Calculated properties

compound & symmetry & case & theory & remark & result & experimental value \\
\hline
monoclinic Na3NbO4 (sodium orthoniobate) & #12 & - & DFT (r2SCAN) & - & enthalpy of formation -2.36 eV atom⁻¹ & - \\
monoclinic MgCu2O4 & #12 & - & r²SCAN+rVV10 & - & magnetic moment 0.00 μ_B/atom & - \\
orthorhombic SnThTe3 & #62 & - & r²SCAN+rVV10 & - & enthalpy of formation -0.95 eV atom⁻¹ & - \\
orthorhombic ZnMgNa2P2 & #72 & - & r²SCAN+rVV10 & - & cell volume per atom 19.7 Å^3/atom & - \\
AlB2-type yttrium diboride & - & - & DFT-PBE & - & density of states within about 0.2 eV of the Fermi energy 0.323 states/eV per atom; average electron speed at the Fermi level 6.043 10⁵ m/s & - \\
triclinic Zr6Rb12AsF33 & #1 & - & DFT (r2SCAN) & - & high-frequency dielectric constant 2.47; min. optical phonon freq. 23 1/cm; highest zone-centre vibrational frequency including the LO shift 586 1/cm; maximum principal-axis Born charge Z* for Zr 6.61 e; greatest of the three principal refractive indices 1.70 & - \\
hexagonal MoTiN2 & #194 & - & DFT-PBEsol & without LO-TO splitting & highest-frequency Γ mode without LO–TO splitting 625 1/cm & - \\
cubic AlAuZr & #216 & - & DFT (r2SCAN) & - & calculated bandgap energy 0.72 eV & - \\
tetragonal B2PN & #115 & - & DFT-PBEsol & - & crystal density 3.212 g cm⁻³; ⟨d_NN⟩ 1.728 Å; mean bond length at the P site for 4-fold coordination 1.888 Å; mean bond length at the N site for 4-fold coordination 1.675 Å & - \\
Co3CrO4(OH)4 & P-1 & - & hybrid DFT (HSE06) & - & calculated bandgap energy 3.17 eV & - \\
hexagonal TaBeSi & #194 & - & PET-OMAD-S (machine-learned potential) & without LO-TO splitting & highest-frequency Γ mode without LO–TO splitting 735 1/cm & - \\
bulk Janus 2H-molybdenum sulfide selenide & - & - & r²SCAN+D4 & - & cell volume per atom 19.4 Å^3/atom & - \\
hexagonal tungsten mononitride & #187 & (11-20) facet, 5.7 Å thin film & revPBE & doubtful & density of states within about 0.2 eV of the Fermi energy 0.335 states/eV per atom & - \\
rhombohedral ordered AlAs0.5P0.5 & #166 & - & DFT-PBEsol & - & directionally averaged resistivity–mean free path product 14.00 10⁻¹⁶ Ω m²; product of resistivity and electron mean free path in the ab plane 13.12 10⁻¹⁶ Ω m²; ρ_0λ along c 16.14 10⁻¹⁶ Ω m²; Hill-averaged Poisson ratio 0.284; longitudinal sound velocity v_l (polycrystalline) 6.476 km/s; S-wave velocity of the polycrystalline material 3.557 km/s & - \\
hexagonal CuMgP & #194 & - & PET-OMat-S (machine-learned potential) & - & bulk modulus K 88 GPa & - \\
tetragonal ZrSiO4 (zirconium silicate) & #141 & - & GLLB-SC & doubtful & m_e* 2.32 m_0 & - \\
triclinic Mg(OH)2·H2O & #1 & - & vdW-DF-cx & - & crystal density 2.01 g cm⁻³ & - \\
ThSi2-type barium digermanide & - & - & DFT (r2SCAN) & - & solar absorptance of a flat surface 50 %; LSPR quality factor −ε′/ε″ (λ = 800 nm) 0.16; spectral reflectance at 800 nm 58 %; T_vis (daylight, 10 nm thick film) 45 % & - \\
BaPd & Cmcm & - & DFT-PBEsol & - & Voigt–Reuss–Hill shear modulus 14.92 GPa; modulus of elasticity (Hill average) 39.25 GPa; Hill-averaged Poisson ratio 0.315; longitudinal sound velocity v_l (polycrystalline) 2.809 km/s; S-wave velocity of the polycrystalline material 1.459 km/s; Θ_D (elastic) 158.4 K & - \\
LuY2C6 & I4/mmm & - & DFT (r2SCAN) & - & crystal density 5.79 g cm⁻³; decomposition energy ΔE_d (compound minus competing phases) 73 meV atom⁻¹; atomization energy per atom 6.81 eV atom⁻¹; D(E_F) 0.24 per eV per atom & - \\
orthorhombic TlK4F5 & #71 & - & hybrid DFT (HSE06) & - & enthalpy of formation -2.57 eV atom⁻¹ & - \\
triclinic CaCdSe4C4N4 & #2 & gap: own, wavelength: 589, thickness: 500 & DFT (r2SCAN) & - & Δn at 589 nm 0.684; Abbe number 13.4 & - \\
trigonal LiSbPoO6 & #149 & - & hybrid DFT (HSE06) & - & calculated bandgap energy 2.45 eV & - \\
trigonal ZrSiC2 & #156 & - & DFT (r2SCAN) & - & elastic shear modulus 128 GPa; modulus of elasticity in tension 317 GPa & - \\
TaTiC2 & P-6m2 & - & DFT (r2SCAN) & - & crystal density 8.360 g cm⁻³; ⟨d_NN⟩ 2.110 Å; unit cell dimension a 3.654 Å; unit-cell parameter c 4.343 Å; average of the 5 shortest interatomic distances from the Ti site 2.134 Å & - \\
cubic RaB6 & #221 & spin-paired calculation & DFT-PBE & - & calculated minimum direct band gap 0.19 eV & - \\
hexagonal Hg2La & #191 & - & WC & - & density of states within about 0.2 eV of the Fermi energy 0.690 states/eV per atom; average electron speed at the Fermi level 5.522 10⁵ m/s & - \\
cubic Ba (barium) & #229 & - & DFT-PBEsol & - & elastic stiffness coefficient c44 11.28 GPa; Hill-averaged Poisson ratio 0.213; longitudinal sound velocity v_l (polycrystalline) 2.120 km/s; S-wave velocity of the polycrystalline material 1.280 km/s; Θ_D (elastic) 108.8 K & C44 = 9.5 GPa (300 K, inelastic neutron scattering), Poisson's ratio = 0.28 (bcc, polycrystal, derived from measured elastic moduli), longitudinal speed of sound = 2080 m/s (295 K), transverse speed of sound = 1.16 km/s (295 K), Debye temperature = 110 K (bcc) \\
cubic Be4NbTi & #216 & - & DFT (r2SCAN) & - & magnetic moment 0.00 μ_B/atom & - \\
HfPt2S6 & P-31m & sheet, 2 layers & r²SCAN+D3(BJ) & - & cleavage energy 0.33 J/m² & - \\
monoclinic RbTe4 & #14 & - & a learned potential, harmonic, on a structure that the potential relaxed and DFT didn't & - & wavenumber of the lowest-lying q = 0 optical phonon computed with an ML potential (negative for an unstable mode) 22 1/cm; maximum phonon frequency at Γ from a machine-learned interatomic potential (no NAC) 171 1/cm; lowest phonon frequency at cell-doubling wavevectors from a machine-learning potential (negative if imaginary) 15 1/cm; highest phonon frequency from a machine-learned interatomic potential 172 1/cm; average phonon frequency from a machine-learning interatomic potential 83 1/cm; upper-to-lower edge frequency ratio of the lowest phonon band gap (machine-learning potential, 1 if no gap) 1.06 & - \\
Rb & Im-3m & at 2 GPa & DFT-PBEsol & doubtful & average linear CTE at 300 K 21.98 ppm/°C; Grüneisen parameter at 300 K 0.855 & Rb (Im-3m) at ambient pressure: Grüneisen parameter = 1.48 (293 K, from expansion); Rb (bcc, Im-3m) at ambient pressure: linear thermal expansion coefficient = 90 10⁻⁶/K (298 K) \\